tetragonal CaHfIr [No. 129] | SOGGA11 | formation energy -0.75 eV per atom
orthorhombic CsAlGeO4 [No. 28] | r2SCAN | formation energy -2.44 eV per atom
Cs4Re6S13 [C2/c] | r²SCAN+rVV10 | formation energy -0.93 eV per atom
monoclinic HfTa5C5 [No. 12] | r2SCAN | formation energy -0.76 eV per atom
monoclinic CeWO5 [No. 15] | r2SCAN | formation energy -2.85 eV per atom
cubic Co2MnSn [No. 225] | OFR2 | formation energy -0.14 eV per atom [expt.: formation enthalpy = -62.5 kJ/mol (at 298 K, by direct synthesis calorimetry)]
monoclinic CaLa4Ru2 [No. 11] | r2SCAN | formation energy -0.20 eV per atom
tetragonal Pb3GeSe4 [No. 139] | vdW-DF-cx (remark: doubtful: it includes the strain energy of another functional's geometry) | formation energy -0.51 eV per atom
cubic MgIrRhAl [No. 216] | MACE-MPA-0 (machine-learned potential) | formation energy -0.77 eV per atom
tetragonal Pr2NiGa12 [No. 125] | r2SCAN | formation energy -0.45 eV per atom
monoclinic YSc3Al4Sn4 [No. 8] | HSE06 | formation energy -0.48 eV per atom
tetragonal Ba4GeP [No. 123] | LDA | formation energy -0.68 eV per atom
tetragonal TbRhIn5 [No. 123] | r2SCAN | formation energy -0.56 eV per atom
orthorhombic V4CrRu [No. 65] | r2SCAN | formation energy -0.23 eV per atom
Re2IrB6 [Cmcm] | r2SCAN | formation energy -0.36 eV per atom
trigonal CrMnAs2 [No. 164] | r2SCAN | formation energy -0.43 eV per atom
rhombohedral Au4SiP [No. 166] | HSE06 | formation energy 0.18 eV per atom
tetragonal Ca2ScSbO6 [No. 123] | MS2 (remark: doubtful: it includes the strain energy of another functional's geometry) | formation energy -2.72 eV per atom
tetragonal Fr2MnI4Cl2 [No. 139] | PBEsol | formation energy -1.19 eV per atom
orthorhombic Co13Pt3 [No. 25] | r2SCAN | formation energy -0.06 eV per atom
Sr2Mg15In2 [R-3m] | r2SCAN | formation energy -0.11 eV per atom
cubic Y3InO [No. 221] | PBEsol | formation energy -1.54 eV per atom
CdI2-type CoBr2 | r2SCAN | formation energy -0.66 eV per atom [expt.: formation enthalpy = -55 kcal/mol (298 K)]
tetragonal Ca2Pd4AuSn3 [No. 115] | r2SCAN | formation energy -0.66 eV per atom